DFT results

With HSE06, we obtain for ordered Na2.5Li0.5MnCO7P (Pm, monoclinic) a calculated band gap of 5.06 eV.
With HSE06, we obtain for a substitutionally disordered alloy of Sc2Ge1.5Si0.5O7 (C2/m, monoclinic) a calculated band gap of 6.48 eV.
Calculations on ZnCo3Fe8O16 (P1) with r²SCAN+U yield a calculated band gap of 1.58 eV.
With r²SCAN, we obtain for the (100) surface of V2Co2Zn (P4/mbm) (10.1 Å film) (remark: doubtful) a calculated band gap of 0.00 eV.
With HSE06, we obtain for Mg3H4O (R-3m, rhombohedral) a calculated band gap of 4.97 eV.
Calculations on NaPdO6Br (P312) with mBEEF yield a calculated band gap of 1.86 eV.
Calculations on BaSrZnN2 (I4mm, tetragonal) with r²SCAN yield a calculated band gap of 0.96 eV.
With r²SCAN, we obtain for MnPd3 (P4/mmm) a calculated band gap of 0.00 eV.
With r²SCANh, we obtain for zircon-type YCrO4 a calculated band gap of 1.51 eV.
Calculations on Sc2PN (P4/mmm, tetragonal) (at a pressure of 3 GPa) with rVV10 yield a calculated band gap of 0.00 eV.
With HSE06, we obtain for Ir4Pd5 (I4/mmm, tetragonal) a calculated band gap of 0.00 eV.
Calculations on the (001) surface of Al5S8 (F-43m) (14.7 Å film) with HSE06 yield a calculated band gap of 0.00 eV.
Calculations on Y2Sc3S6 (C2/m) with r²SCAN yield a calculated band gap of 0.00 eV.
With HSE06, we obtain for BaSr2O3 (Immm, orthorhombic) a calculated band gap of 3.91 eV.
Calculations on Ba2Cu2PuS5 (C2/m) with r²SCAN yield a calculated band gap of 0.23 eV.
Calculations on Cu2SiS3 (Imm2, orthorhombic) with HSE06 yield a calculated band gap of 1.15 eV. In the lab, Cu2SiS3 (Cc) shows a band gap of 2.56 eV (powder).
Calculations on Sc23SbTe12S24 (Pmm2, orthorhombic) with HSEsol yield a calculated band gap of 1.57 eV.
With HSEsol, we obtain for marcasite-type OsAs2 a calculated band gap of 1.28 eV. In the lab, it shows an optical gap of 0.9 eV (298 K, diffuse reflectance).
Calculations on ordered Mg2Si0.5Ge0.5O4 (F-43m, cubic) with HSE06 yield a calculated band gap of 5.98 eV.
With HSE06, we obtain for Ba2NiF6 (I4/mmm) a calculated band gap of 6.22 eV.
With r²SCAN, we obtain for Sr2CuIn3 (Cm) a calculated band gap of 0.00 eV.
With HSE06, we obtain for Ba3Ir2H12 (P-3m1) a calculated band gap of 4.40 eV.
With HSE06, we obtain for Na10SrSn12 (I-43m, cubic) a calculated band gap of 1.02 eV.
With HSE06, we obtain for PbRuF7 (P-1, triclinic) a calculated band gap of 3.03 eV.
Calculations on SrBi2O6 (P-31m, trigonal) with G0W0 with spin-orbit coupling yield a calculated band gap of 3.15 eV. Experimentally, it has an optical gap of 1.93 eV (diffuse reflectance).
Calculations on Bi2O3 (Iba2) with HSE06 yield a calculated band gap of 3.01 eV. In the lab, Bi2O3 (β) shows a band gap of 2.75 eV (powder, particles about 150 nm).
With OFR2, we obtain for Ti6Al3C2N (Cm, monoclinic) a calculated band gap of 0.00 eV.
Calculations on Eu3In2P4 (Pnnm, orthorhombic) with r²SCANh yield a calculated band gap of 0.00 eV. In the lab, Eu3In2P4 (Pnnm) shows a band gap of 0.5 eV (approximate, from ln rho = Eg/2kT fit over 130-300 K, resistivity vs temperature).
With PBEsol, we obtain for the (110) facet of HfCoNiIn (F-43m, cubic) (t_film = 6.6 Å) a calculated band gap of 0.00 eV.
With r²SCAN, we obtain for YLu2Sc3Pd6 (Immm, orthorhombic) (-1% axial strain in the [001] direction) a calculated band gap of 0.00 eV.
With HSE06, we obtain for K2MnSi4O10 (P-1, triclinic) a calculated band gap of 4.16 eV.
With HSE06, we obtain for C10H9N3O4 (P-1, triclinic) a calculated band gap of 3.34 eV.